Computed values

Crystal; Space group; System; measured; Theory; Result
CdThMo3O12; P63/m, #176; -; -; r²SCAN; "root-mean-square displacement of Cd along one axis at 0 K 0.040 angstrom; root-mean-square displacement of Th along one axis at 0 K 0.029 angstrom; root-mean-square displacement of Mo along one axis at 0 K 0.036 angstrom; root-mean-square displacement of O along one axis at 0 K 0.066 angstrom"
BiAuOS; C2/m, #12; -; -; r²SCAN; "shear modulus μ 28.6 GPa; Young's modulus 72.4 GPa; transverse contraction ratio 0.27; ρ 10.1 g cm⁻³; bulk modulus B 43.1 GPa; universal anisotropic index 2.2"
niningerite (magnesium monosulfide); -; (210) facet, terminated by half a plane of MgS, with MgS beneath; -; r²SCAN; "energy of the lowest unoccupied surface state below the CBM 0.25 eV; mean in-plane tensile surface stress 1.0 N/m"
CsC; P-62m, #189; -; -; HSE06+BSE; "binding energy of the first direct exciton 0.881 eV; refractive index n at 589 nm with electron-hole interaction 1.906"
MnFeRuGa; Cm; -; -; r²SCAN; "3d orbital population per Mn atom (occupied states) 5.6; mean energy of the filled manganese 3d states measured from the Fermi level -2.68 eV; 3d orbital population per Fe atom (occupied states) 6.7; mean energy of the filled iron 3d states measured from the Fermi level -2.76 eV; 4d orbital population per Ru atom (occupied states) 7.5; mean energy of the filled ruthenium 4d states measured from the Fermi level -2.50 eV"
YZr; Pmmn, #59; -; -; r²SCAN; "4d orbital population per Y atom (occupied states) 2.1; mean energy of the filled yttrium 4d states measured from the Fermi level -1.02 eV; 4d orbital population per Zr atom (occupied states) 3.0; mean energy of the filled zirconium 4d states measured from the Fermi level -1.21 eV"
ordered In0.125Ga0.875As; F-43m, #216; magnesium replacing gallium (Mg_Ga), 4b site (0.5, 0.5, 0.5); -; r2SCAN with HSE06 band edges; "(0/1-) defect level above the top of the valence band 0.03 eV; (0/1-) defect level below the bottom of the conduction band 1.02 eV"
NaCl-type baria; -; -; electronic permittivity = 3.83; RPBE; electronic dielectric constant 4.11
NdThPd6; P4/mmm, #123; -; -; r²SCAN; bulk modulus K 138 GPa
RbHgPuSe3; Cmcm, #63; -; -; r2SCAN+rVV10; "computed minimum direct band gap 0.72 eV; computed Eg (with SOC) 0.59 eV"
RhTi4S8; C2/m; -; -; r²SCAN; "plasma frequency ωp 2.08 eV; square root of the mean-square Fermi velocity 2.52 ×10⁵ m/s; ρ0λ product 31.5 ×10⁻¹⁶ Ω m²; lowest plasma frequency ωp 1.67 eV; largest principal plasma frequency 2.65 eV; product of resistivity and electron mean free path along the most favourable axis 20.9 ×10⁻¹⁶ Ω m²"
GdYO2Se; P3m1, #156; -; -; r2SCAN shifted to the HSE06 gap; "direct absorption edge (α = 1 μm⁻¹) 3.98 eV; computed optical absorption onset relative to Eg 0.78 eV; direct absorption edge (α = 10 μm⁻¹) 4.59 eV; optical absorption coefficient for vertical transitions at a wavelength of 589 nm 0.00 per μm; photovoltaic efficiency limit of a 0.5 μm film from direct optical transitions 0.3 %"
Mg3Ti2O7; Cmc21, #36; -; -; r²SCAN; "electric field gradient Vzz at Ti -2.62 ×10²¹ V/m²; EFG asymmetry parameter η at the Ti site 0.89; size of the Ti NMR quadrupolar coupling CQ 15.6 MHz; maximum titanium nuclear quadrupole resonance (NQR) frequency 3.06 MHz"
Al2TaVN4; Pmmn, #59; (001) facet; -; r²SCAN; workfunction 2.91 eV
Eu2NH; R-3m, #166; -; -; r²SCAN; "electric field gradient Vzz at Eu 3.28 ×10²¹ V/m²; EFG asymmetry parameter η at the Eu site 0.00; size of the Eu NMR quadrupolar coupling CQ 71.6 MHz; maximum europium nuclear quadrupole resonance (NQR) frequency 21.5 MHz; electric field gradient Vzz at N 0.64 ×10²¹ V/m²; EFG asymmetry parameter η at the N site 0.00"
BaFeF6; I4/mmm, #139; -; -; r2SCAN+U; enthalpy of formation -2.89 eV/atom
Sc3Zr4Tc16Zn; P3m1, #156; -; -; linear response in r2SCAN; electron-phonon mass enhancement parameter λ 1.14
Ag2HgI4; I-4; -; -; r2SCAN with spin–orbit coupling; undoped Seebeck coefficient at 900 K -318 uV/K
hexagonal tungsten silicide; -; (10-10) facet, terminated by half a plane of W, with 2 Si beneath, from the bulk band edges; -; r²SCAN; surface electron affinity χ 3.82 eV
LiBiTe2; I41/amd, #141; -; -; r2SCAN+rVV10; net magnetic moment μ 0.00 μ_B/atom
C6H10NO5P; P-1, #2; -; -; r2SCAN+rVV10; "2p orbital population per O atom (occupied states) 5.0; barycentre of the filled part of the O 2p band referenced to the valence band edge Ev -2.69 eV; 2p orbital population per N atom (occupied states) 3.5; barycentre of the filled part of the N 2p band referenced to the valence band edge Ev -6.19 eV"
Pd2Se3; Cmcm; -; -; r2SCAN+rVV10 shifted to the HSE06 gap; "index of refraction along a at a wavelength of 589 nm 3.80; index of refraction for b-polarized light (589 nm) 3.38; nc(589 nm) 5.21"
MgNi4O8; R-3m, #166; calculated at 300 K; -; r2SCAN+U; "wavenumber below which vibrational modes carry 50% of the heat current 96 1/cm; wavenumber below which vibrational modes carry 90% of the heat current 239 1/cm"
schafarzikite-type MnSb2O4; -; -; -; r2SCAN+U; net magnetic moment μ 0.00 μ_B/atom
Ti3Ni2IrGa3; P-62m, #189; -; -; r²SCAN; V/N 14.1 Å³ per atom
AuIrS2; P2/c, #13; -; -; r²SCAN; "nearest-neighbour bond length d(Au–S) 2.34 angstrom; nearest-neighbour bond length d(Ir–S) 2.34 angstrom"
PbGeI4; C2/m; -; -; r2SCAN shifted to the HSE06 gap with spin–orbit coupling; "refractive index at 589 nm normal to the bc plane 2.85; index of refraction for b-polarized light (589 nm) 3.08; nc(589 nm) 3.12"
Fe2Ti3W(PO4)6; P1, #1; -; -; r2SCAN+U; "3d orbital population per Fe atom (occupied states) 6.2; barycentre of the filled part of the Fe 3d band referenced to the valence band edge Ev -4.65 eV; 3d orbital population per Ti atom (occupied states) 1.9; barycentre of the filled part of the Ti 3d band referenced to the valence band edge Ev -5.56 eV; 5d orbital population per W atom (occupied states) 3.9; barycentre of the filled part of the W 5d band referenced to the valence band edge Ev -3.05 eV"
La6CoAg2; P21/c; -; -; r²SCAN; "plasma frequency ωp 1.91 eV; square root of the mean-square Fermi velocity 2.19 ×10⁵ m/s; ρ0λ product 31.8 ×10⁻¹⁶ Ω m²; lowest plasma frequency ωp 1.78 eV; largest principal plasma frequency 2.01 eV; product of resistivity and electron mean free path along the most favourable axis 28.9 ×10⁻¹⁶ Ω m²"
stannic selenide; Fd-3m, #227; -; -; r2SCAN+rVV10; "second-order elastic constant C11 63.3 GPa; second-order elastic constant C12 28.5 GPa; second-order elastic constant C44 32.3 GPa"
CsAg2MnCl6; P-1; -; -; r2SCAN+U+rVV10; "3p orbital population per Cl atom (occupied states) 5.6; mean energy of the filled chlorine 3p states measured from the Fermi level -2.72 eV"
C18H32CdN6O8; C2, #5; chlorine replacing oxygen (Cl_O), on the 4c site with fractional coordinates (0.07, 0.29, 0.31); -; DD-RSH-CAM; "(1+/0) defect level above the top of the valence band 4.95 eV; (1+/0) defect level below the bottom of the conduction band 4.14 eV; (0/1-) defect level above the top of the valence band 6.31 eV; (0/1-) defect level below the bottom of the conduction band 2.78 eV"